Simulation summary

Compound; Symmetry; lab value; Functional; Remark; Bulk modulus divided by modulus of rigidity; Longitudinal sound velocity v_L [km s⁻¹]; Shear sound velocity [km s⁻¹]; Mean sound velocity v_m [km s⁻¹]; Debye temperature T_D [K]; Minimum phonon thermal conductivity [W m-1 K-1]
ZnMg7; No. 139; -; DFT-r2SCAN; metallic, and in good metals electrons carry most of the heat; 2.66; 5.21; 2.61; 2.92; 314; 0.76
sodium tetrabromogallate (NaGaBr4); No. 62; -; r²SCAN+rVV10; -; 2.30; 2.29; 1.20; 1.34; 128; 0.27
C24H30Cd2N2O10; P-1; -; r²SCAN+rVV10; -; 2.44; 3.87; 1.99; 2.23; 322; 1.0
RbCr(SO4)2; P-3; -; r²SCAN+U; -; 1.14; 4.56; 2.90; 3.19; 395; 1.0
MoY6O12; No. 148; -; DFT-r2SCAN; -; 2.17; 6.85; 3.66; 4.09; 511; 1.4
Ag3Rb4F10; No. 139; -; DFT-r2SCAN; metallic, and in good metals electrons carry most of the heat; 3.09; 3.96; 1.88; 2.12; 243; 0.64
La4IrTe2Se; P2/m; -; r²SCAN+rVV10; metallic, and in good metals electrons carry most of the heat; 2.22; 3.72; 1.97; 2.20; 209; 0.43
Cu3MnCa2Ge4; No. 115; -; DFT-r2SCAN; metallic, and in good metals electrons carry most of the heat; 2.25; 4.76; 2.52; 2.81; 322; 0.80
C8H20Cu3N2O14P4; No. 2; -; r²SCAN+rVV10; -; 2.11; 4.89; 2.64; 2.95; 418; 1.3
V7Ge; No. 139; -; DFT-r2SCAN; metallic, and in good metals electrons carry most of the heat; 2.49; 6.11; 3.13; 3.50; 438; 1.2
In2Te3; C2/m; "In2Te3 (F-43m): longitudinal speed of sound = 2.56 km/s; In2Te3 (α, F-43m): Debye temperature = 159 K (polycrystal, from elastic constants, sound velocities)"; r²SCAN+rVV10; -; 1.76; 2.88; 1.64; 1.82; 170; 0.34
Sc8IrIn2; Immm; -; DFT-r2SCAN; metallic, and in good metals electrons carry most of the heat; 1.80; 4.91; 2.77; 3.08; 325; 0.73
nickel dinitrate (Ni(NO3)2); No. 205; -; r²SCAN+U; -; 2.95; 5.17; 2.50; 2.81; 373; 1.1
Al5CuTe8; No. 5; -; r²SCAN+rVV10; -; 1.68; 3.76; 2.17; 2.41; 230; 0.47
LaMg3Sn2; C2/m; -; DFT-r2SCAN; metallic, and in good metals electrons carry most of the heat; 2.70; 3.96; 1.97; 2.21; 222; 0.50
CuSr2AsP; No. 59; -; r²SCAN+rVV10; metallic, and in good metals electrons carry most of the heat; 2.07; 4.44; 2.41; 2.69; 273; 0.60
V3NiZn2O8; No. 5; -; r²SCAN+U; -; 3.09; 7.05; 3.35; 3.77; 513; 1.6
In3Zr2Sc; No. 65; -; DFT-r2SCAN; metallic, and in good metals electrons carry most of the heat; 1.72; 4.70; 2.69; 2.99; 317; 0.71
neptunium sesquicarbide (Np2C3); No. 220; -; DFT-r2SCAN; metallic, and in good metals electrons carry most of the heat; 1.35; 4.34; 2.65; 2.93; 362; 0.93
NiFe2; No. 62; NiFe2 (alloy, Fm-3m): Debye temperature = 372.7 K (from elastic constants, from ultrasonic elastic constants at 298 K); DFT-r2SCAN; metallic, and in good metals electrons carry most of the heat; 4.49; 5.39; 2.23; 2.53; 334; 1.1
CaSrB12; No. 123; -; DFT-r2SCAN; metallic, and in good metals electrons carry most of the heat; 1.47; 9.97; 5.96; 6.60; 903; 2.6
Co2Ag2F7; No. 141; -; r²SCAN+U; metallic, and in good metals electrons carry most of the heat; 3.05; 4.97; 2.37; 2.67; 339; 0.98
AgSbTe; C2/m; -; r²SCAN+rVV10; -; 3.52; 3.12; 1.42; 1.60; 159; 0.37
Ir2Mg3La; No. 12; -; DFT-r2SCAN; metallic, and in good metals electrons carry most of the heat; 2.83; 3.79; 1.86; 2.09; 226; 0.55